compound	space group	system	method	remark	result	expt.
Ca₄Pd₃	No. 15	-	r²SCAN	-	ΔE_hull 6 meV atom⁻¹; cohesion energy 3.58 eV atom⁻¹; DOS at the Fermi level 0.46 per eV per atom; bare Sommerfeld coefficient 7.56 mJ/(mol K²); density ρ 4.46 g/cm³	-
C₄H₁₂N₂NiO₆S₂	No. 14	-	r²SCAN+rVV10	-	vibrational entropy S_vib at T = 50 K 24 J/(mol K); vibrational entropy S_vib at T = 100 K 78 J/(mol K); vibrational entropy S_vib at T = 200 K 186 J/(mol K); vibrational entropy S_vib at T = 298 K 281 J/(mol K); vibrational entropy S_vib at T = 600 K 524 J/(mol K); vibrational entropy S_vib at T = 1000 K 770 J/(mol K)	-
cubic ZrPt₃	-	-	r²SCAN	-	ΔE_hull 14 meV atom⁻¹; cohesion energy 6.79 eV atom⁻¹; DOS at the Fermi level 0.11 per eV per atom; bare Sommerfeld coefficient 1.04 mJ/(mol K²); density ρ 17.27 g/cm³; formation energy E_f calculated with spin–orbit coupling (SOC) -1.075 eV atom⁻¹	ZrPt3 (P63/mmc): formation enthalpy = -552 kJ/mol (298 K)
NaCl-type CsBr	-	-	GGA-PBEsol	-	linear CTE α_avg (300 K) 37.35 ppm/°C; Grüneisen parameter at 300 K 1.595; heat capacity Cp at 300 K 52.18 J/(mol K); entropy S at T = 298.15 K 117.04 J/(mol K)	CsBr (CsCl structure, Pm-3m): Grüneisen parameter = 2.026 (300 K); CsBr (Pm-3m): linear thermal expansion coefficient = 46.8 10⁻⁶/K (293 K), heat capacity = 53 J/(mol K) (298 K), standard entropy = 113.1 J/(mol K) (298.15 K, evaluated compilation)
HfIr₄Zn₂Ga	No. 123	-	r²SCAN	-	ΔE_hull 1 meV atom⁻¹; cohesion energy 5.71 eV atom⁻¹; DOS at the Fermi level 0.17 per eV per atom; bare Sommerfeld coefficient 3.12 mJ/(mol K²); density ρ 16.45 g/cm³; formation energy E_f calculated with spin–orbit coupling (SOC) -0.604 eV atom⁻¹	-
SrAl₂Sb₂O₇	No. 155	-	r²SCAN	-	constant-volume heat capacity at 50 K 52 J/(mol K); constant-volume heat capacity at 100 K 106 J/(mol K); constant-volume heat capacity at 200 K 176 J/(mol K); constant-volume heat capacity at 298 K 220 J/(mol K); constant-volume heat capacity at 600 K 272 J/(mol K); constant-volume heat capacity at 1000 K 289 J/(mol K)	-
Ni₂CrSe₄	No. 74	-	r²SCAN	-	ΔE_hull 23 meV atom⁻¹; cohesion energy 3.78 eV atom⁻¹; DOS at the Fermi level 0.40 per eV per atom; bare Sommerfeld coefficient 6.51 mJ/(mol K²); density ρ 6.15 g/cm³	-
Ni₂Si₃	No. 194	-	r²SCAN	-	ΔE_hull 15 meV atom⁻¹; cohesion energy 5.05 eV atom⁻¹; DOS at the Fermi level 0.27 per eV per atom; bare Sommerfeld coefficient 3.15 mJ/(mol K²); density ρ 5.22 g/cm³	-
Sc2Ru2Si2C	C2/m	-	r²SCAN	-	ΔE_hull 71 meV atom⁻¹; cohesion energy 6.13 eV atom⁻¹; DOS at the Fermi level 0.50 per eV per atom; bare Sommerfeld coefficient 8.26 mJ/(mol K²); density ρ 5.63 g/cm³	-
TiMo₃CN₃	No. 156	-	PBEsol+DMFT	-	electronic specific heat coefficient 9.856 mJ/(mol K²)	-
RhPt	No. 166	-	PBEsol+DMFT	-	electronic specific heat coefficient 9.398 mJ/(mol K²)	-
Ba₃LaInO₆	No. 167	-	r²SCAN	-	vibrational entropy S_vib at T = 50 K 33 J/(mol K); vibrational entropy S_vib at T = 100 K 104 J/(mol K); vibrational entropy S_vib at T = 200 K 229 J/(mol K); vibrational entropy S_vib at T = 298 K 321 J/(mol K); vibrational entropy S_vib at T = 600 K 500 J/(mol K); vibrational entropy S_vib at T = 1000 K 638 J/(mol K)	-
ScTi₅Pd₆	No. 71	-	r²SCAN	-	ΔE_hull 46 meV atom⁻¹; cohesion energy 4.91 eV atom⁻¹; DOS at the Fermi level 0.85 per eV per atom; bare Sommerfeld coefficient 24.1 mJ/(mol K²); density ρ 8.05 g/cm³	-
MgRh7	Fm-3m	-	r²SCAN	-	ΔE_hull 0.0 meV atom⁻¹; cohesion energy 5.12 eV atom⁻¹; DOS at the Fermi level 0.98 per eV per atom; bare Sommerfeld coefficient 18.48 mJ/(mol K²); density ρ 11.15 g/cm³	-
LaMgCu10	Pmmm	-	r²SCAN	-	ΔE_hull 37 meV atom⁻¹; cohesion energy 3.80 eV atom⁻¹; DOS at the Fermi level 0.39 per eV per atom; bare Sommerfeld coefficient 11.2 mJ/(mol K²); density ρ 7.61 g/cm³	-
In₂SiSeS₂	No. 2	-	r²SCAN+rVV10	-	vibrational entropy S_vib at T = 50 K 57.6 J/(mol K); vibrational entropy S_vib at T = 100 K 115.2 J/(mol K); vibrational entropy S_vib at T = 200 K 192.6 J/(mol K); vibrational entropy S_vib at T = 298 K 244.8 J/(mol K); vibrational entropy S_vib at T = 600 K 343.8 J/(mol K); vibrational entropy S_vib at T = 1000 K 418.8 J/(mol K)	-
InIrSe3	C2/m	-	r²SCAN	-	vibrational entropy S_vib at T = 50 K 22.0 J/(mol K); vibrational entropy S_vib at T = 100 K 64.5 J/(mol K); vibrational entropy S_vib at T = 200 K 133.0 J/(mol K); vibrational entropy S_vib at T = 298 K 179.0 J/(mol K); vibrational entropy S_vib at T = 600 K 263.5 J/(mol K); vibrational entropy S_vib at T = 1000 K 326.5 J/(mol K)	-
LaAgZnAs₂	No. 156	-	a learned potential, harmonic, on a structure that the potential relaxed and DFT didn't	-	ω_upper/ω_lower of the lowest phonon gap (MLIP, 1 if none) 1; zero-point energy from a machine-learned potential 23.9 meV atom⁻¹; harmonic lattice entropy at 298 K from ML force field phonons 198.5 J/(mol K)	-
TiMo	No. 38	-	r²SCAN	-	ΔE_hull 43 meV atom⁻¹; cohesion energy 5.23 eV atom⁻¹; DOS at the Fermi level 0.95 per eV per atom; bare Sommerfeld coefficient 4.46 mJ/(mol K²); density ρ 7.50 g/cm³	-
amorphous Ta61Ti39 oxide	-	-	r²SCAN+rVV10	a learned potential made the glass	S_vib at T = 300 K 2.30 k_B per atom; zero-point energy (ZPE) 73.1 meV atom⁻¹	-
NbV₂Rh	No. 40	-	r²SCAN	-	ΔE_hull 48 meV atom⁻¹; cohesion energy 5.60 eV atom⁻¹; DOS at the Fermi level 0.57 per eV per atom; bare Sommerfeld coefficient 5.36 mJ/(mol K²); density ρ 8.43 g/cm³	-
CaTa₂O₆	No. 162	-	GGA-PBEsol	-	lowest optical phonon frequency at Γ (imaginary shown as negative) 13.95 cm-1; average electronic part of the relative permittivity 4.332; linear CTE α_avg (300 K) 7.861 ppm/°C; Grüneisen parameter at 300 K 0.938; heat capacity Cp at 300 K 171.54 J/(mol K); entropy S at T = 298.15 K 187.47 J/(mol K)	-
TiWMn₂	No. 225	double counting: fixed, bands: r2scan, kelvin: 600	r²SCAN+DMFT at 600 K with a fixed double counting	-	magnetic-ion contribution to the states at the poorer edge of the DMFT gap (0 if there is no gap or a wide band sets it) 0.00 %; electronic heat capacity coefficient by DMFT 2.8 mJ/(mol K²)	-
ordered TiSb₀.₅P₀.₅	No. 194	-	PBEsol+DMFT	-	electronic specific heat coefficient 2.176 mJ/(mol K²)	-
Ba₆RhPtAu	No. 163	-	r²SCAN	-	ΔE_hull 10 meV atom⁻¹; cohesion energy 3.48 eV atom⁻¹; DOS at the Fermi level 0.57 per eV per atom; bare Sommerfeld coefficient 12.15 mJ/(mol K²); density ρ 5.48 g/cm³; formation energy E_f calculated with spin–orbit coupling (SOC) -0.486 eV atom⁻¹	-
ZrNi₂Cd₃	No. 191	-	PBEsol+DMFT	-	electronic specific heat coefficient 13.596 mJ/(mol K²)	-
HfTaV	P3m1	-	PBEsol+DMFT	-	electronic specific heat coefficient 16.734 mJ/(mol K²)	-
CsCl-type CaPd	Pm-3m	-	r²SCAN	-	linear CTE α_avg (300 K) 18.83 ppm/°C; Grüneisen parameter at 300 K 1.860; heat capacity Cp at 300 K 50.18 J/(mol K); entropy S at T = 298.15 K 84.08 J/(mol K)	-
BaCoPtP₂	No. 119	lattice parameters set to BaCoNiP₂ values	PBEsol+DMFT	-	electronic specific heat coefficient 16.835 mJ/(mol K²)	-
BaSr₄Fe₅O₁₅	No. 65	-	r²SCAN+U	-	ΔE_hull 12 meV atom⁻¹; DOS at the Fermi level 0.12 per eV per atom; bare Sommerfeld coefficient 7.2 mJ/(mol K²); density ρ 5.76 g/cm³	-
HfZrMoPd	No. 216	-	r²SCAN	-	ΔE_hull 56 meV atom⁻¹; cohesion energy 5.82 eV atom⁻¹; DOS at the Fermi level 0.42 per eV per atom; bare Sommerfeld coefficient 3.92 mJ/(mol K²); density ρ 10.84 g/cm³; formation energy E_f calculated with spin–orbit coupling (SOC) -0.377 eV atom⁻¹	-
Rb₂NiI₅	No. 107	-	r²SCAN+U+rVV10	-	ΔE_hull 92 meV atom⁻¹; DOS at the Fermi level 0.09 per eV per atom; bare Sommerfeld coefficient 1.60 mJ/(mol K²); density ρ 4.35 g/cm³; formation energy E_f calculated with spin–orbit coupling (SOC) -0.875 eV atom⁻¹	-